hexagonal Mn$_{2}$AuC (No. 194) by r2SCAN -> formation enthalpy -0.1 eV/atom
monoclinic Zn$_{2}$MoO$_{4}$(TeO$_{3}$) (No. 4) by r2SCAN -> ratio of bulk modulus to shear modulus 1.99, longitudinal sound velocity v$_{L}$ 4.15 km/s, transverse sound velocity 2.27 km/s, average elastic wave velocity v$_{m}$ 2.54 km/s, T$_{Debye}$ 312 K, minimum lattice thermal conductivity κ$_{min}$ 0.83 W/m·K
orthorhombic Na$_{5}$OI$_{2}$Br (No. 71) by r²SCAN+rVV10 -> energy above the ground-state hull 51 meV atom⁻¹, atomisation energy per atom 2.92 eV/atom, D$_{calc}$ 3.38 g/cc, formation energy per atom including spin-orbit coupling -1.480 eV/atom
tetragonal Hf$_{2}$Zr$_{2}$N$_{3}$ (No. 139) by PBEsol -> minimum optical phonon frequency ω$_{min}$ at the Γ point (imaginary modes negative) 151.8 1/cm, phonon resistivity ρ$_{ph}$ perpendicular to c at T = 300 K 32.56 μΩ cm, phonon-limited resistivity along the c axis at 300 K 29.48 μΩ cm, λ 0.537, mean free path of electrons at 300 K 5.300 nm
NaCl-type gallium mononitride, -3% biaxial strain in the (111) plane by PBEsol -> mean atomic volume 9 Å3/atom; vs experiment: unstrained GaN (P63mc): volume 11.52 Å³/atom (diffraction)
tetragonal Mg$_{2}$RuO$_{4}$ (No. 91) by r2SCAN -> D$_{calc}$ 4.69 g/cc, E$_{compound}$ − E$_{competing}$ phases 35 meV atom⁻¹, atomisation energy per atom 5.19 eV/atom
orthorhombic Hf$_{2}$Mn$_{4}$CuGa$_{2}$C$_{3}$ (No. 63), double counting: fixed, bands: r2scan, kelvin: 600 by r²SCAN+DMFT at 600 K with a fixed double counting -> minimum of the magnetic-ion character at the VBM and at the CBM (DMFT, 0 if gapless or if the gap is set by a wide band) 0.00 %
perovskite sodium trifluorozincate, mobile holes (h⁺) by r²SCAN with spin–orbit coupling -> S (900 K, doping 1e+18 cm⁻³) 839 μV/K, S (900 K, doping 1e+19 cm⁻³) 640 μV/K, S (900 K, doping 1e+20 cm⁻³) 442 μV/K, S (900 K, doping 1e+21 cm⁻³) 243 μV/K
beta-lithium orthophosphate, -3% uniaxial strain along [100], other dimensions held by TPSSh -> calculated E$_{g}$ (direct) 7.540 eV; vs experiment: unstrained Li3PO4 (γ, Pnma): band gap 8.0 eV (single crystal)
rhombohedral In$_{2}$Sb$_{2}$S$_{3}$Se$_{3}$ (No. 160), -2% biaxial strain in the (0001) plane by r2SCAN -> calculated E$_{g}$ (direct) 1.244 eV
(112)-oriented tetragonal Sc$_{4}$TiNi$_{5}$ surface (No. 123), no spin by r2SCAN -> surface energy σ 1.6 J m-2
C8H8Cu3Na2O16 (P-1) by r²SCAN+rVV10 -> incompressibility 19 GPa
Co(0001) [P6$_{3}$/mmc] on top of CsICl$_{2}$(12$\bar{3}$2) [R$\bar{3}$m] by r²SCAN+rVV10 (remark: this method failed a lab check: work of separation) -> separation work 1.20 J m-2
MoPd6Zn (P4/mmm), W substituting for Mo, 1 in 4 by r²SCAN+rVV10+SOC -> mean density of states in a window of roughly ±0.4 eV centred on E$_{F}$ 0.531 states/eV per atom
Eu4Sb2O (I4/mmm) by r²SCAN+rVV10 -> magnetization M 4.0 Bohr magnetons per atom
Cu2SiTe3 (Cc) by r²SCAN+rVV10 and r²SCAN (remark: signs depend on the cell's orientation) -> e$_{31}$ -0.04 C/m2, e$_{32}$ -0.06 C/m2, e$_{33}$ 0.24 C/m2, e$_{35}$ -0.01 C/m2
D019 Mg$_{0.25}$Cd$_{0.75}$ by r2SCAN -> reflectance at 450 nm 88 %, reflectance at 550 nm 87 %, reflectance at 633 nm 85 %, reflectance at 650 nm 85 %
PuTiBr6 (C2/m) by HSE06 -> calculated E$_{g}$ 2.4 eV
orthorhombic SrPdGe$_{2}$ (No. 63) by r2SCAN -> Drude plasma energy ħΩ_p 4.86 eV, root-mean-square Fermi velocity 6.69 ×10⁵ m/s, λ × ρ$_{0}$ 14.5 ×10⁻¹⁶ Ω m², lowest Drude plasma frequency 3.14 eV, largest principal value of ω$_{p}$ 5.92 eV, ρλ product along the best axis 9.73 ×10⁻¹⁶ Ω m²
tetragonal digallium trisulfide (No. 109), mobile electrons by HSE06 with spin–orbit coupling -> S (900 K, doping 1e+18 cm⁻³) -668 μV/K, S (900 K, doping 1e+19 cm⁻³) -471 μV/K, S (900 K, doping 1e+20 cm⁻³) -281 μV/K, S (900 K, doping 1e+21 cm⁻³) -118 μV/K
orthorhombic Ni$_{6}$GeSb (No. 25) by r2SCAN -> real part ε$_{1}$ of the complex permittivity for 633 nm light -5.9, imaginary relative permittivity (2nk) at 633 nm 15
cubic W$_{3}$Fe$_{3}$N (No. 227), dilute-limit Ga incorporation by r2SCAN (remark: it replaces Fe) -> E$_{sol}$ at the solubility limit -0.14 eV, volume change 2.0 Å³ per solute atom
orthorhombic perovskite sodium metatantalate (No. 62) by HSE06 -> high-frequency relative permittivity 4.37, lowest optical phonon frequency at Γ 55 1/cm, frequency of the highest optical mode at the Γ point (LO–TO splitting included) 966 1/cm
BaMn3O6 (C2/m) by r²SCAN+U -> formation enthalpy -2.2 eV/atom